Calculations on C8H12Br2O (space group P-1) with r2SCAN+rVV10 yield a bulk modulus of 12 GPa.

Calculations on VSnO4 (space group P-42_1m) (periodic 2/2 multilayer) with PBEsol yield a bulk modulus of 216 GPa.

With r2SCAN+rVV10, we obtain for Tl3AsSe3 (space group R3m) a bulk modulus of 25 GPa.

Calculations on In13C2 (space group R-3m) with PET-OMat-S (machine-learned potential) yield a bulk modulus of 36 GPa.

Calculations on fingerite (Cu11V6O26) with r2SCAN+U yield a bulk modulus of 79 GPa.

Calculations on Cs2SnS3 (space group C2/m) with r2SCAN+rVV10 yield a bulk modulus of 17 GPa.

Calculations on YAgAl (space group Imm2) with r²SCAN yield a bulk modulus of 81 GPa.

Calculations on Cs2AgBiBr6 (space group Fm-3m) with PBE0 yield a bulk modulus of 21 GPa. Measurements on it find a bulk modulus of 27.3 GPa.

With r²SCAN, we obtain for TaNi5Cu2 (space group I4/mmm) a bulk modulus of 213 GPa.

Calculations on Y2InSbO7 (space group Imma) with r²SCAN yield a bulk modulus of 178 GPa.

Calculations on PtCu3 (space group Pm-3m) with r²SCAN yield a bulk modulus of 190 GPa.

Calculations on HfNbGaC (space group P-3m1) with r²SCAN yield a bulk modulus of 167 GPa.

With r²SCAN, we obtain for Sr2Au3GaAl4 (space group P-4m2) a bulk modulus of 79 GPa.

With r2SCAN+D4, we obtain for half-Heusler NbFeSb a bulk modulus of 182 GPa.

With BEEF-vdW, we obtain for CsCl-type NiAl a bulk modulus of 157 GPa. In the lab, it shows a bulk modulus of 166 GPa.

Calculations on Ni8HfNb15O48 (space group P1) with r2SCAN+U yield a bulk modulus of 165 GPa.

With r²SCAN, we obtain for Pb4IF7 (space group Cmcm) a bulk modulus of 43 GPa.

With r2SCAN+rVV10, we obtain for MoSiO5 (space group P4/n) a bulk modulus of 50 GPa.

Calculations on hcp Ru (space group P63/mmc) with r²SCAN yield a bulk modulus of 341 GPa. In experiments on it, the bulk modulus is 348 GPa (hcp, powder, 300 K, diamond-anvil cell x-ray diffraction).

With HSE06, we obtain for SrMg5 (space group P6/mmm) a bulk modulus of 30 GPa.

Calculations on VCu5Zn4 (space group P4/mmm) with r²SCAN yield a bulk modulus of 136 GPa.

Calculations on chalcopyrite-type ZnGeP2 with revPBE yield a bulk modulus of 70 GPa. Measurements on it find a bulk modulus of 79 GPa (energy-dispersive x-ray diffraction in a diamond anvil cell).

Calculations on Mn2BiTe (space group P-6m2) with r²SCAN yield a bulk modulus of 53 GPa.

Calculations on Pd7Ge2Bi (space group I4/mmm) with r²SCAN yield a bulk modulus of 147 GPa.